Calculated properties

Task: estimate the r²SCAN result for lithium aluminum hexafluoride (No. 148).
Answer: electronic permittivity 1.92, lowest optical vibration 160 cm⁻¹, highest vibration at Γ, with the longitudinal shift 728 cm⁻¹ and polar coupling factor 1/ε∞ − 1/ε0 0.387

Task: estimate the r²SCAN result for alpha-stannous sulfide (No. 62).
Answer: electronic permittivity 12.73
As measured, it has an electronic permittivity of 19 (single crystal, along b, 300 K, oscillator fit to polarised far-infrared reflectivity).

Task: estimate the r2SCAN+D4 result for GeNCl (No. 59).
Answer: volume 16 Å³/atom

Q: What does r²SCAN give for Nb₈C₇ (No. 212)?
A: The density is 7.60 g/cm³, the energy above competing phases is -6 meV/atom, the cohesive energy is 7.67 eV/atom and the states at Fermi level is 0.29 per eV per atom.

Task: estimate the PBEsol result for IrCuAl2 (P-6m2).
Answer: volume 14 Å³/atom

Task: estimate the r²SCAN result for CdNa₂O₂ (No. 60).
Answer: density 4.34 g/cm³, energy above competing phases 8 meV/atom and cohesive energy 3.12 eV/atom

Task: estimate the LDA result for Be₂MgCl₆ (No. 5).
Answer: depth of absorption at 30.4 nm by TDDFT 358.7 nm, depth of absorption at 58.4 nm by TDDFT 12.4 nm, reflectance at 30.4 nm by TDDFT 0.28 %, reflectance at 58.4 nm by TDDFT 7.9 % and depth of absorption at 30.4 nm over that at 58.4 nm 28.9

Q: What does MACE-MPA-0+D3(BJ) (machine-learned potential) give for ZnMgTe₂ (No. 115) (under biaxial strain of -3% in the (001) plane)?
A: The energy relative to the unstrained cell is 7.742 meV/atom and the mean in-plane stress, positive in tension is -1.394 GPa.

Task: estimate the r²SCAN result for Hg₂As₂O₇ (No. 15).
Answer: density 6.97 g/cm³ and cohesive energy 3.40 eV/atom

Q: What does PBE give for TiHfN (No. 65)?
A: The net moment is 0.0 μB/atom.

Task: estimate the r2SCAN+rVV10 result for SnHgCl₂ (No. 164).
Answer: volume 42 Å³/atom

Task: estimate the r²SCAN result for InTaO3 (R-3).
Answer: electronic permittivity by r2SCAN 5.78

Q: What does PET-OMAD-S+D3(BJ) (machine-learned potential) give for a two-dimensional (2D) nanosheet of InBiSe₂Te (No. 160) (N = 3 layers)?
A: The cleavage energy is 0.7 J/m2.

Q: What does r²SCAN give for BeLiN (No. 62)?
A: The density is 1.92 g/cm³, the energy above competing phases is 38 meV/atom and the cohesive energy is 4.35 eV/atom.

Q: What does LDA give for Zn₂MgTe₃ (No. 156)?
A: The energy of formation is -0.5 eV/atom.

Task: estimate the PW91 result for Al₃As₂P (No. 36) (remark: doubtful).
Answer: mean electron mass 0.31 m_e

Q: What does PBEsol give for La₂GeSiTe (No. 160)?
A: The resistivity at 300 K of a square wire 8 nm wide is 45.7 μΩ cm.

Task: estimate the PBE result for defect chalcopyrite Al₂HgS₄.
Answer: calculated smallest direct gap 2.133 eV

Task: estimate the PET-OMAD-S (machine-learned potential) result for Si₄Ge₃C (No. 215).
Answer: shear modulus (Hill average) 49.37 GPa, Young's modulus (Hill average) 126.9 GPa, energy of mixing from SiGe and SiC in the F-43m structure 223.2 meV/atom, Poisson's ratio (Hill average) 0.285, Vickers hardness (empirical estimate) 7.454 GPa and longitudinal speed of sound in a polycrystal 6.436 km/s

Task: estimate the LDA result for MgZnSe2 (P3m1).
Answer: static permittivity 9

Q: What does r2SCAN+D4 give for tantalum oxydichloride (No. 12)?
A: The volume is 20 Å³/atom.

Q: What does AMSET (r2SCAN's bands fitted to HSE06's, with spin-orbit coupling) give for CuY₂KS₄ (No. 63) (temperature: 300, bands: hse06, carriers: holes, doping: 19)?
A: The Seebeck coefficient with 10¹⁹ holes per cm³ at 300 K by AMSET is 288 μV/K.

Q: What does r²SCAN give for BiIr₄As₃ (No. 44)?
A: The volume is 17 Å³/atom.

Task: estimate the r2SCAN, from the optical spectrum result for Lu4Pt3 (P4/mmm).
Answer: plasma energy of the free electrons 4.71 eV